According to PBEsol+DMFT, Sr2LaNi [P4mm, #99] has an electronic heat capacity coefficient of 12.740 mJ/(mol K²).

According to r²SCAN+rVV10, TlTbTe2 [R-3m, #166] has a CV at 50 K of 64.0 J/(mol K), a CV at 100 K of 87.6 J/(mol K), a CV at 200 K of 96.4 J/(mol K), a CV at 298 K of 98.4 J/(mol K), a CV at 600 K of 99.2 J/(mol K) and a CV at 1000 K of 99.6 J/(mol K).

At the r²SCAN+rVV10, quasi-harmonic to first order, at constant pressure, with the electrons' part, if any level, AlSiS [R-3m, #166] (remark: relaxed again to a c axis 7% shorter than its try's) shows a CP (r²SCAN, T = 300 K) of 62.1 J/(mol K).

At the r2SCAN level, Mg3NiPd2 [P-3m1, #164] shows a ΔE_hull of 40 meV per atom, an E_coh of 3.49 eV/atom, a D(EF) of 0.45 per eV per atom, a band value of the electronic specific heat coefficient of 6.36 mJ/(mol K²) and a theoretical density of 6.32 g/cm^3.

At the r2SCAN level, ZrMoP [Pnma, #62] shows a ΔE_hull of 79 meV per atom, an E_coh of 5.90 eV/atom, a D(EF) of 0.74 per eV per atom, a band value of the electronic specific heat coefficient of 5.22 mJ/(mol K²) and a theoretical density of 7.51 g/cm^3.

In the lab, LaRh2 (Fd-3m) shows a Sommerfeld coefficient of 6.39 mJ/(mol K²). At the r2SCAN level, C15 LaRh2 [Fd-3m, #227] shows a ΔE_hull of 0.0 meV per atom, an E_coh of 5.67 eV/atom, a D(EF) of 0.41 per eV per atom, a band value of the electronic specific heat coefficient of 2.88 mJ/(mol K²) and a theoretical density of 10.22 g/cm^3.

At the r2SCAN level, Mg5CuGa4 [P4/mmm, #123] shows a ΔE_hull of 75 meV per atom, an E_coh of 2.49 eV/atom, a D(EF) of 0.33 per eV per atom, a band value of the electronic specific heat coefficient of 7.8 mJ/(mol K²) and a theoretical density of 4.31 g/cm^3.

According to r2SCAN, HfZrFeCo [F-43m, #216] has a ΔE_hull of 53 meV per atom, an E_coh of 5.59 eV/atom, a D(EF) of 0.45 per eV per atom, a band value of the electronic specific heat coefficient of 4.28 mJ/(mol K²), a theoretical density of 9.97 g/cm^3 and a formation energy E_f calculated with spin–orbit coupling (SOC) of -0.235 eV/atom.

At the r2SCAN level, BaIrGa [P63/mmc, #194] shows a ΔE_hull of 61 meV per atom, an E_coh of 4.51 eV/atom, a D(EF) of 0.37 per eV per atom, a band value of the electronic specific heat coefficient of 2.64 mJ/(mol K²), a theoretical density of 8.54 g/cm^3 and a formation energy E_f calculated with spin–orbit coupling (SOC) of -0.482 eV/atom.

At the r2SCAN level, Sc3FeRu2 [P4/mmm, #123] shows a ΔE_hull of 90 meV per atom, an E_coh of 5.27 eV/atom, a D(EF) of 0.60 per eV per atom, a band value of the electronic specific heat coefficient of 8.52 mJ/(mol K²) and a theoretical density of 6.54 g/cm^3.

At the r²SCAN+rVV10 level, ZrAs2Se [P4mm] shows a ΔE_hull of 127 meV per atom, an E_coh of 4.55 eV/atom, a D(EF) of 0.16 per eV per atom, a band value of the electronic specific heat coefficient of 1.52 mJ/(mol K²) and a theoretical density of 5.85 g/cm^3.

According to r2SCAN, TaMo2 [Cmcm, #63] has a ΔE_hull of 7 meV per atom, an E_coh of 6.58 eV/atom, a D(EF) of 0.41 per eV per atom, a band value of the electronic specific heat coefficient of 2.88 mJ/(mol K²), a theoretical density of 12.64 g/cm^3 and a formation energy E_f calculated with spin–orbit coupling (SOC) of -0.180 eV/atom.

According to r²SCAN+rVV10, harmonic, at constant volume, Bi2MoO6 [P21] has a harmonic phonon specific heat Cph at 298 K using the r2SCAN functional of 179.1 J/(mol K).

According to r2SCAN, YAu8Al4 [I4/mmm, #139] has a ΔE_hull of 19 meV per atom, an E_coh of 4.03 eV/atom, a D(EF) of 0.36 per eV per atom, a band value of the electronic specific heat coefficient of 11.0 mJ/(mol K²), a theoretical density of 12.86 g/cm^3 and a formation energy E_f calculated with spin–orbit coupling (SOC) of -0.523 eV/atom.

According to r2SCAN, LaCoIrSn2 [P4/nmm, #129] has a ΔE_hull of 148 meV per atom, an E_coh of 4.94 eV/atom, a D(EF) of 0.51 per eV per atom, a band value of the electronic specific heat coefficient of 6.05 mJ/(mol K²), a theoretical density of 9.90 g/cm^3 and a formation energy E_f calculated with spin–orbit coupling (SOC) of -0.467 eV/atom.

According to r²SCAN+U, double perovskite Sr2NiWO6 [I4/m, #87] has a vibrational entropy at 50 K of 18 J/(mol K), a vibrational entropy at 100 K of 64 J/(mol K), a vibrational entropy at 200 K of 155 J/(mol K), a vibrational entropy at 298 K of 228 J/(mol K), a vibrational entropy at 600 K of 381 J/(mol K) and a vibrational entropy at 1000 K of 503 J/(mol K).

In the lab, TiAl3 (I4/mmm) shows a linear thermal expansion coefficient of 14 10⁻⁶/K. In the lab, TiAl3 (γ, I4/mmm) shows a standard entropy of 94.6 J/(mol K) (298 K). In the lab, TiAl3 (I4/mmm) shows a heat capacity of 90.48 J/(mol K) (powder, 298.15 K, adiabatic calorimetry). At the r2SCAN level, TiAl3 [Pmmm, #47] shows a lowest ω_opt(Γ) (< 0 if imaginary) of 98.29 cm-1, an αV/3 (300 K) of 11.24 10⁻⁶/K, a Gruneisen gamma at 300 K of 1.547, an isobaric heat capacity at 300 K of 91.44 J/(mol K) and a S(298.15 K) of 95.68 J/(mol K).

At the PBEsol+DMFT level, CuNb2Sb3 [P-4m2, #115] shows an electronic heat capacity coefficient of 10.032 mJ/(mol K²).

According to a learned potential, harmonic, at constant volume, without any electrons' part, on a structure that the potential relaxed and DFT didn't, NaSr2GdFe4Ti8O24 [Pmm2] has a harmonic vibrational heat capacity at T = 298 K using a machine-learning force field (MLFF) of 772 J/(mol K).

According to r2SCAN, Y2PtAg [Pmc21] has a ΔE_hull of 11 meV per atom, an E_coh of 5.04 eV/atom, a D(EF) of 0.59 per eV per atom, a band value of the electronic specific heat coefficient of 5.60 mJ/(mol K²), a theoretical density of 8.60 g/cm^3 and a formation energy E_f calculated with spin–orbit coupling (SOC) of -0.829 eV/atom.

According to r2SCAN, La3Au4Si4 [Immm, #71] has a ΔE_hull of 0.0 meV per atom, an E_coh of 4.86 eV/atom, a D(EF) of 0.36 per eV per atom, a band value of the electronic specific heat coefficient of 9.2 mJ/(mol K²), a theoretical density of 9.20 g/cm^3 and a formation energy E_f calculated with spin–orbit coupling (SOC) of -0.874 eV/atom.

According to r2SCAN, ScZrZn3 [Cmcm] has a ΔE_hull of 50 meV per atom, an E_coh of 3.16 eV/atom, a D(EF) of 0.74 per eV per atom, a band value of the electronic specific heat coefficient of 8.75 mJ/(mol K²) and a theoretical density of 6.20 g/cm^3.

According to PBEsol+DMFT, Mn2B3 [P63/mmc, #194] has an electronic heat capacity coefficient of 8.660 mJ/(mol K²).

At the r2SCAN level, ordered Mg0.8Zn0.2O [C2/m, #12] shows a vibrational entropy at 50 K of 0.6 J/(mol K), a vibrational entropy at 100 K of 4.2 J/(mol K), a vibrational entropy at 200 K of 17.2 J/(mol K), a vibrational entropy at 298 K of 30.6 J/(mol K), a vibrational entropy at 600 K of 60.6 J/(mol K) and a vibrational entropy at 1000 K of 84.8 J/(mol K).